Simulation summary

Sc6MnBi2 (No. 189) by r2SCAN + SOC -> spin contribution to the magnetization 0.07 T
Pd7Pt (No. 225) by r2SCAN + SOC -> spin contribution to the magnetization 0.37 T
Fe3Pd12Pt (P4/mmm) by r2SCAN + SOC -> spin contribution to the magnetization 0.73 T
HfNi3Pt4 (No. 139) by r2SCAN + SOC -> spin contribution to the magnetization 0.29 T
FeRh4Zn2Ge (P4/mmm) by r2SCAN + SOC -> spin contribution to the magnetization 0.50 T
SrCrF6 (No. 148) by r2SCAN + SOC -> spin contribution to the magnetization 0.20 T
FePdAu2 (No. 123) by r2SCAN + SOC -> spin contribution to the magnetization 0.63 T
Mn17Fe12 (No. 217) by r2SCAN + SOC -> spin contribution to the magnetization 0.18 T
Ni5Cu (P4/mmm) by r2SCAN + SOC -> spin contribution to the magnetization 0.66 T
FeNiP (P4/nmm) by r2SCAN + SOC -> spin contribution to the magnetization 0.41 T
Ti2V11 (R-3m) by r2SCAN + SOC -> spin contribution to the magnetization 0.09 T
CrNi2Rh3 (No. 65) by r2SCAN + SOC -> spin contribution to the magnetization 0.08 T
TaNbNi14 (P4/mmm) by r2SCAN + SOC -> spin contribution to the magnetization 0.30 T
CrV3S6 (No. 182) by r2SCAN + SOC -> spin contribution to the magnetization 0.21 T
Mn5Ru6Ga (No. 65) by r2SCAN + SOC -> spin contribution to the magnetization 1.08 T
Cu2MgMn3O8 (No. 212) by r2SCAN + SOC -> spin contribution to the magnetization 0.73 T [experiment: CuMg0.5Mn1.5O4 (alloy, spinel, Fd-3m): saturation moment per atom 0.489 μB (4.2 K, treated at 900 C in O2, cooled very slowly)]
Mn2Pd5Al (No. 55) by r2SCAN + SOC -> spin contribution to the magnetization 0.92 T
Y2Co14Ga3 (No. 160) by r2SCAN + SOC -> spin contribution to the magnetization 1.06 T
Fe2NiSi (No. 139) by r2SCAN + SOC -> spin contribution to the magnetization 1.34 T [experiment: Fe2NiSi (inverse Heusler, Hg2CuTi type, F-43m): saturation moment per atom 1.025 μB (SQUID magnetometry)]
Ni4Rh3Cu (No. 139) by r2SCAN + SOC -> spin contribution to the magnetization 0.76 T
HfVIrAl (No. 216) by r2SCAN + SOC -> spin contribution to the magnetization 0.55 T
TiV5Cr6 (No. 71) by r2SCAN + SOC -> spin contribution to the magnetization 0.40 T
Ti5Co4Au (No. 123) by r2SCAN + SOC -> spin contribution to the magnetization 0.37 T
Zn2MnF6 (No. 146) by r2SCAN + SOC -> spin contribution to the magnetization 0.50 T